crystal; space group; system; theory; cell volume per atom [Å^3/atom]; observed
monoclinic MoO2; P21/c; no spin; r2SCAN0; 10.7; MoO2 (P21/c): volume 10.96 Å³/atom (diffraction)